## grattarolaite (Fe3O7P) (R3m)
r2SCAN+U results
largest spin moment within a sphere: 3.85 μB
observed: ordered moment 4.14 μB (rhombohedral, for Fe, neutron powder diffraction)

## monoclinic BaF8V2 (C2/m)
r2SCAN+U results
mean Bader charge (Ba): 1.75 e
mean Bader charge (V): 2.13 e
mean Bader charge (F): -0.75 e

## orthorhombic B4NbTa (Pmmm), (1+1) SL
PET-MAD-S 1.6 (machine-learned potential) results
volume: 9 Å³ per atom

## tetragonal MnTa2V (P4/mmm)
r2SCAN results
elastic constant (C11): 358 GPa
elastic constant (C12): 131 GPa
elastic constant (C13): 98.2 GPa
elastic constant (C44): 88.1 GPa
elastic constant (C66): 80.5 GPa

## orthorhombic In3Pd2Y (Immm)
r2SCAN results
absorption of a small sphere in water (400 to 700 nm): 17 μm²/μm³
absorption of a small sphere in water (700 to 1350 nm): 4.6 μm²/μm³

## monoclinic F8IO2Sb (P21/c), 4 GPa
r2SCAN+D3(BJ) results
lowest optical phonon at the zone centre (negative if imaginary): 59.06 cm⁻¹

## CrCoPt2 (P4/mmm)
r2SCAN results
nearest neighbours (Co–Pt): 2.68 Å
nearest neighbours (Cr–Pt): 2.68 Å

## trigonal N3SiTi4 (P-3m1), (10-16)-oriented surface
r2SCAN results
work function: 3.2 eV

## monoclinic GeRbScSe3 (P21/m)
r2SCAN+rVV10 results
elastic constant (C44): 24.1 GPa
elastic constant (C55): 12.7 GPa
elastic constant (C66): 20.6 GPa
elastic constant (C15): -1.9 GPa
elastic constant (C25): -0.3 GPa
elastic constant (C35): 5.5 GPa

## FeCuC5N6O (I4mm), +2.4% biaxial strain in the (001) plane, other dimensions held
WC results
largest spin moment on one atom: 0.640 μB

## rhombohedral F3FrMn (R-3m)
r2SCAN+U shifted to the HSE06 gap results
refractive index at long wavelengths: 1.57
electronic permittivity: 2.48
refractive index at 589 nm: 1.59
birefringence at long wavelengths: 0.007
birefringence at 589 nm: 0.007
Abbe number: 71

## rhombohedral BiS2Sc (R-3m)
r2SCAN results
remark: has imaginary modes; without LO-TO splitting
highest zone-center phonon frequency: 344 cm⁻¹